Calculated properties

zinc blende boron monophosphide, P = 6 GPa by PBEsol -> average lattice thermal conductivity at 300 K 611.3 W m-1 K-1, lattice thermal conductivity (κ_xx + κ_yy + κ_zz)/3 at 300 K with one isotope per element 697.7 W m-1 K-1 [expt.: BP (cubic, F-43m) at ambient pressure: thermal conductivity = 500 W/(m K) (298 K)]
rhombohedral lanthanum aluminum oxide (space group R-3c, #167), (0001)-plane biaxial strain: -0.5% by PBEsol -> average lattice thermal conductivity at 300 K 7.394 W m-1 K-1, in-plane (⊥ c) lattice thermal conductivity at 300 K 6.789 W m-1 K-1, c-axis lattice thermal conductivity at 300 K 8.604 W m-1 K-1, lattice thermal conductivity (κ_xx + κ_yy + κ_zz)/3 at 300 K with one isotope per element 7.401 W m-1 K-1 [expt.: unstrained LaAlO3 (R-3c): thermal conductivity = 9 W/(m K) (295 K), thermal conductivity = 11.5 W/(m K) (295 K, dc heated bar), thermal conductivity = 0.32 W/(cm K) (single crystal, substrate at superconducting YBCO bolometer operating temperature)]
Ga2SeS (space group R3m, #160) by PET-OMAD-S+D3(BJ) (machine-learned potential) -> average lattice thermal conductivity at 300 K 15.02 W m-1 K-1, in-plane (⊥ c) lattice thermal conductivity at 300 K 20.98 W m-1 K-1, c-axis lattice thermal conductivity at 300 K 3.075 W m-1 K-1, lattice thermal conductivity (κ_xx + κ_yy + κ_zz)/3 at 300 K with one isotope per element 15.79 W m-1 K-1
ZrPtGe (space group F-43m), at 12 GPa by PET-OMAD-S (machine-learned potential) -> average lattice thermal conductivity at 300 K 20.51 W m-1 K-1, lattice thermal conductivity (κ_xx + κ_yy + κ_zz)/3 at 300 K with one isotope per element 21.31 W m-1 K-1
zinc-blende AlAs (space group F-43m) by PBEsol -> average lattice thermal conductivity at 300 K 74.44 W m-1 K-1, lattice thermal conductivity (κ_xx + κ_yy + κ_zz)/3 at 300 K with one isotope per element 74.44 W m-1 K-1 [expt.: thermal conductivity = 84 W/(m K) (sphalerite, 300 K)]
Ca3SrO4 (space group Pm-3m, #221) by PBEsol -> average lattice thermal conductivity at 300 K 9.869 W m-1 K-1, lattice thermal conductivity (κ_xx + κ_yy + κ_zz)/3 at 300 K with one isotope per element 9.941 W m-1 K-1
galena (lead sulphide) (space group Fm-3m, #225) by PBEsol -> average lattice thermal conductivity at 300 K 2.003 W m-1 K-1, lattice thermal conductivity (κ_xx + κ_yy + κ_zz)/3 at 300 K with one isotope per element 2.006 W m-1 K-1 [expt.: thermal conductivity = 3 W/(m K) (300 K, less the electrons' part, quoted experimental lattice conductivity)]
CdMgSe2 (space group P-4m2, #115) by PET-MAD-S 1.6 (machine-learned potential) -> average lattice thermal conductivity at 300 K 8.652 W m-1 K-1, in-plane (⊥ c) lattice thermal conductivity at 300 K 9.327 W m-1 K-1, c-axis lattice thermal conductivity at 300 K 7.300 W m-1 K-1, lattice thermal conductivity (κ_xx + κ_yy + κ_zz)/3 at 300 K with one isotope per element 9.044 W m-1 K-1
hawleyite (cadmium(II) sulfide) by PBEsol -> average lattice thermal conductivity at 300 K 15.92 W m-1 K-1, lattice thermal conductivity (κ_xx + κ_yy + κ_zz)/3 at 300 K with one isotope per element 16.82 W m-1 K-1 [expt.: CdS (P63mc): thermal conductivity = 0.16 W/(cm K), or 16 W/(m K) (283 K)]
zinc blende beryllium telluride by PBEsol -> average lattice thermal conductivity at 300 K 86.23 W m-1 K-1, lattice thermal conductivity (κ_xx + κ_yy + κ_zz)/3 at 300 K with one isotope per element 178.3 W m-1 K-1
orthorhombic iron diselenide, P = 2 GPa by PET-OMat-S (machine-learned potential) -> average lattice thermal conductivity at 300 K 29.72 W m-1 K-1, lattice thermal conductivity (κ_xx + κ_yy + κ_zz)/3 at 300 K with one isotope per element 35.71 W m-1 K-1 [expt.: FeSe2 (Pnnm) at ambient pressure: thermal conductivity = 7.96 W/(m K) (polycrystal, 99.7% dense, 300 K, less the electrons' part, laser flash)]
α-quartz SiO2 (space group P3121), +1% biaxial strain in the (0001) plane by PBEsol (remark: doubtful) -> average lattice thermal conductivity at 300 K 4.182 W m-1 K-1, c-axis lattice thermal conductivity at 300 K 5.624 W m-1 K-1, lattice thermal conductivity (κ_xx + κ_yy + κ_zz)/3 at 300 K with one isotope per element 4.191 W m-1 K-1 [expt.: unstrained SiO2 (quartz, P3121): thermal conductivity = 8.8 W/(m K) (283 K, soil constituent); unstrained SiO2 (α-quartz, P3121): thermal conductivity = 8.8 W/(m K) (single crystal, along c, 350 K)]
rhombohedral Al4C3 (space group R-3m), +2.25% uniaxial strain along [0001] by PET-OMat-S (machine-learned potential) -> average lattice thermal conductivity at 300 K 21.32 W m-1 K-1, in-plane (⊥ c) lattice thermal conductivity at 300 K 22.49 W m-1 K-1, c-axis lattice thermal conductivity at 300 K 19.00 W m-1 K-1, lattice thermal conductivity (κ_xx + κ_yy + κ_zz)/3 at 300 K with one isotope per element 21.38 W m-1 K-1
LiBSiO4 (space group I-4, #82) by PET-OMat-S (machine-learned potential) -> average lattice thermal conductivity at 300 K 20.99 W m-1 K-1, in-plane (⊥ c) lattice thermal conductivity at 300 K 21.22 W m-1 K-1, c-axis lattice thermal conductivity at 300 K 20.54 W m-1 K-1, lattice thermal conductivity (κ_xx + κ_yy + κ_zz)/3 at 300 K with one isotope per element 21.40 W m-1 K-1
c-boron nitride, P = 8 GPa by PBEsol -> average lattice thermal conductivity at 300 K 993.3 W m-1 K-1, lattice thermal conductivity (κ_xx + κ_yy + κ_zz)/3 at 300 K with one isotope per element 2059 W m-1 K-1 [expt.: BN (cubic, F-43m) at ambient pressure: thermal conductivity = 6 W/(cm K) (polycrystal)]
dimagnesium silicate (space group Fd-3m, #227) by PET-MAD-S 1.6 (machine-learned potential) -> average lattice thermal conductivity at 300 K 29.69 W m-1 K-1, lattice thermal conductivity (κ_xx + κ_yy + κ_zz)/3 at 300 K with one isotope per element 30.59 W m-1 K-1 [expt.: Mg2SiO4 (forsterite, Pnma): thermal conductivity = 5.13 W/(m K) (295 K)]
GaBAs2 (space group P-4m2, #115) by PET-MAD-S 1.6 (machine-learned potential) -> average lattice thermal conductivity at 300 K 63.64 W m-1 K-1, in-plane (⊥ c) lattice thermal conductivity at 300 K 69.21 W m-1 K-1, c-axis lattice thermal conductivity at 300 K 52.49 W m-1 K-1, lattice thermal conductivity (κ_xx + κ_yy + κ_zz)/3 at 300 K with one isotope per element 67.08 W m-1 K-1
rock salt calcium sulphide (space group Fm-3m, #225), P = 1 GPa by PBEsol -> average lattice thermal conductivity at 300 K 31.22 W m-1 K-1, lattice thermal conductivity (κ_xx + κ_yy + κ_zz)/3 at 300 K with one isotope per element 33.66 W m-1 K-1
zinc-blende BeS (space group F-43m) by PBEsol -> average lattice thermal conductivity at 300 K 185.6 W m-1 K-1, lattice thermal conductivity (κ_xx + κ_yy + κ_zz)/3 at 300 K with one isotope per element 206.3 W m-1 K-1
Mg2CaSb2 (space group P-3m1, #164) by PET-OMat-S (machine-learned potential) -> average lattice thermal conductivity at 300 K 4.293 W m-1 K-1, in-plane (⊥ c) lattice thermal conductivity at 300 K 4.352 W m-1 K-1, c-axis lattice thermal conductivity at 300 K 4.176 W m-1 K-1, lattice thermal conductivity (κ_xx + κ_yy + κ_zz)/3 at 300 K with one isotope per element 4.333 W m-1 K-1 [expt.: thermal conductivity = 4.55 W/(m K) (polycrystal, 295 K, laser flash)]
InScN2 (space group P4/mmm, #123), (001)-plane biaxial strain: -1% by PET-OMat-S (machine-learned potential) (remark: doubtful) -> average lattice thermal conductivity at 300 K 13.84 W m-1 K-1, in-plane (⊥ c) lattice thermal conductivity at 300 K 15.65 W m-1 K-1, c-axis lattice thermal conductivity at 300 K 10.21 W m-1 K-1, lattice thermal conductivity (κ_xx + κ_yy + κ_zz)/3 at 300 K with one isotope per element 13.85 W m-1 K-1
hexagonal diamond elemental silicon, P = 8 GPa by PET-OMat-S (machine-learned potential) -> average lattice thermal conductivity at 300 K 112.5 W m-1 K-1, in-plane (⊥ c) lattice thermal conductivity at 300 K 113.8 W m-1 K-1, c-axis lattice thermal conductivity at 300 K 109.8 W m-1 K-1, lattice thermal conductivity (κ_xx + κ_yy + κ_zz)/3 at 300 K with one isotope per element 120.3 W m-1 K-1 [expt.: Si (Fd-3m) at ambient pressure: thermal conductivity = 156 W/(m K) (300 K, bulk); Si (cubic, Fd-3m) at ambient pressure: thermal conductivity = 1.56 W/(cm K); Si (diamond, Fd-3m) at ambient pressure: thermal conductivity = 1.5 W/(cm K), or 150 W/(m K)]
Al6P5N (space group P31m, #157) by PET-OMat-S (machine-learned potential) -> average lattice thermal conductivity at 300 K 46.60 W m-1 K-1, in-plane (⊥ c) lattice thermal conductivity at 300 K 46.65 W m-1 K-1, c-axis lattice thermal conductivity at 300 K 46.49 W m-1 K-1, lattice thermal conductivity (κ_xx + κ_yy + κ_zz)/3 at 300 K with one isotope per element 46.60 W m-1 K-1
wurtzite aluminium nitride, +2% uniaxial strain parallel to [11-20] by PET-OMAD-S (machine-learned potential) -> average lattice thermal conductivity at 300 K 279.6 W m-1 K-1, in-plane (⊥ c) lattice thermal conductivity at 300 K 287.5 W m-1 K-1, c-axis lattice thermal conductivity at 300 K 263.7 W m-1 K-1, lattice thermal conductivity (κ_xx + κ_yy + κ_zz)/3 at 300 K with one isotope per element 279.9 W m-1 K-1 [expt.: AlN (P63mc): thermal conductivity = 2.5 W/(cm K) (single crystal, 300 K, grown by sublimation); unstrained AlN (2H, P63mc): thermal conductivity = 2.85 W/(cm K); unstrained AlN (P63mc): thermal conductivity = 170 W/(m K) (packaging material)]